Ga2SbP [I-42d], P on Ga's site
functional: r2SCAN with HSE06 band edges
zero phonon line (electron capture at charge +1): 0.84 eV
relaxation energy (electron capture at charge +1): 0.15 eV
mean phonon energy (electron capture at charge +1): 31 meV
classical barrier to nonradiative capture (electron capture at charge +1): 0.83 eV
emission peak if radiative (electron capture at charge +1): 0.69 eV
emission width at 300 K (electron capture at charge +1): 0.22 eV

B2 ScAl [Pm-3m]
functional: PET-OMat (a learned potential that was trained on PBE), at its own relaxed structure and not DFT's
volume: 19 Å³ per atom

tetragonal V3Te [I-42m, #121]
functional: r²SCAN
density: 7.472 g/cm³
mean distance to the nearest neighbour: 2.526 Å
lattice constant a: 9.825 Å
lattice constant c: 5.165 Å
mean distance from the Te site to its 8 nearest neighbours: 2.653 Å

monoclinic Sn3InPt2Ba2 [Cm, #8]
functional: r²SCAN
nearest neighbours (Pt–Sn): 2.76 Å
nearest neighbours (Pt–In): 2.81 Å
nearest neighbours (Ba–Pt): 3.44 Å

monoclinic ordered Ti2Se2.5S0.5 [C2/m, #12]
functional: r²SCAN
colour CIELAB (L*): 71
colour CIELAB (a*): 1
colour CIELAB (b*): 16
colour CIELAB (C*): 16

CuTe–Si (100) interface
functional: r²SCAN
interface energy: 0.18 J/m²

cubic MoTi3N4 [Pm-3m, #221]
functional: r2SCAN+DMFT at 600 K
magnetic ions' share of the states at the poorer edge of the gap by DMFT, taken as 0 if there is no gap or a wide band sets it: 0.00 %

Zr6Ni20P13 [P-6]
functional: r²SCAN
net magnetic moment: 0.0 μB per atom

cubic Au (111) on an orthorhombic PbO (100) substrate
functional: r2SCAN+rVV10
shortest distance across: 2.91 Å
interface dipole: 1.33 eV

tetragonal ordered AgIn0.5Al0.5Te2 [I-4, #82], calculated at 300 K
functional: r2SCAN+rVV10
frequency below which heat is carried in 100 nm grains (50%): 27 cm-1
frequency below which heat is carried in 100 nm grains (90%): 75 cm-1

wurtzite ZnS
functional: PBEsol
elastic constant C33: 150 GPa
elastic constant C44: 28.6 GPa
elastic constant C66: 33.5 GPa
expt.: C33 138 GPa (single crystal, ultrasonic), C44 28.6 GPa, C66 32.4 GPa

tetragonal MoZr2Hg [P4/mmm, #123], same cell size and shape as MgZr2Mo
functional: r²SCAN
mean distance to the nearest neighbour: 2.941 Å
mean distance from the Hg site to its 14 nearest neighbours: 3.257 Å

LiCaCuSiS4 [P31]
functional: DD-RSH-CAM with spin-orbit coupling
calculated band gap: 4.6 eV

orthorhombic EuB2H8 [Pbcn, #60]
functional: r²SCAN
elastic constant (C44): 12.9 GPa
elastic constant (C55): 7.0 GPa
elastic constant (C66): 10.8 GPa

orthorhombic Al2Au2Cu [Pmmn, #59]
functional: r²SCAN
absorption of a small sphere in water (400 to 700 nm): 27 μm²/μm³
absorption of a small sphere in water (700 to 1350 nm): 2.1 μm²/μm³

trigonal Cu2Ni2Ca3As4 [P-3m1, #164]
functional: r²SCAN
calculated band gap: 0.0 eV

tetragonal VLi3Se4 [I-42m, #121]
functional: r²SCAN
density: 3.36 g/cm³
energy above competing phases: 51 meV/atom
cohesive energy: 3.52 eV/atom

orthorhombic Sn2InSe3 [Immm, #71]
functional: r2SCAN+rVV10
states at the Fermi level: 0.23 per eV per atom

CsAlSiO4 [Pna21]
functional: r²SCAN
volume: 16 Å³ per atom
expt.: volume 16.22 Å³/atom (diffraction)

I4/mmm Ba2PbO4(001) on Fm-3m ZrO2(111)
functional: r2SCAN+rVV10
work of separation: 0.963 J/m²
shortest distance across: 1.92 Å
interface dipole: -2.77 eV

Ti3VCN3 [R3m]
functional: PBEsol
volume: 9 Å³ per atom

rhombohedral AgScSeTe [R-3m, #166]
functional: r²SCAN
formation energy: -1.0 eV per atom

cubic ReRbF6 [Fm-3m, #225]
functional: r²SCAN
remark: doubtful: the average over energy may be far from the value at the Fermi level itself, and can even change the other way
density of states within about 0.2 eV of the Fermi level: 1.036 states/eV per atom

trigonal Sn2Au2LaBa [P-3m1, #164]
functional: PBEsol
formation energy: -0.8 eV per atom